DFT results

Th3P4 (I-43d, cubic) by DFT-r2SCAN → bulk modulus 111 GPa; vs observed: bulk modulus = 126 GPa
MgHf3O (Cmcm, orthorhombic) by DFT-r2SCAN → bulk modulus 118 GPa
Pb4CdTeSe4 (I4/m, tetragonal) by PET-MAD-S 1.6 (machine-learned potential) → bulk modulus 44 GPa
InAl4As3P2 (Imm2, orthorhombic) by PET-OMAD-S (machine-learned potential) → bulk modulus 70 GPa
FeNi4Pt (Amm2, orthorhombic) by EAM (force field) → bulk modulus 187 GPa
PdAgZnAl (F-43m, cubic), with the lattice vectors of PdAgZnIn by DFT-r2SCAN → bulk modulus 74 GPa
Rb4AlGa3Si2Ge2 (Imm2, orthorhombic) by PET-MAD-S 1.6 (machine-learned potential) → bulk modulus 33 GPa
Ba2Pd3AuGa4 (P-4m2, tetragonal) by DFT-r2SCAN → bulk modulus 74 GPa
Tl5Nb2S4Cl9 (Immm, orthorhombic) by r2SCAN+rVV10 → bulk modulus 26 GPa
Nb3P (P4_2/n, tetragonal) by DFT-r2SCAN → bulk modulus 204 GPa
K3Pt3Si2Bi (P-62m) by DFT-PBEsol → bulk modulus 68 GPa
TaNbW (Fmm2, orthorhombic) by r2SCAN+rVV10 → bulk modulus 228 GPa
Ni2Rh3Ir2 (P-1, triclinic) by DFT-r2SCAN → bulk modulus 267 GPa
ordered In1.5Ga0.5O3 (R-3, rhombohedral) by r2SCAN+rVV10 → bulk modulus 182 GPa
Mg5Au4Ga (P4/mmm, tetragonal) by DFT-r2SCAN → bulk modulus 82 GPa
scheelite-type ScVO4 (I41/a) by DFT-r2SCAN → bulk modulus 174 GPa; vs observed: ScVO4 (zircon, I41/amd): bulk modulus = 178 GPa (300 K, high-pressure powder XRD)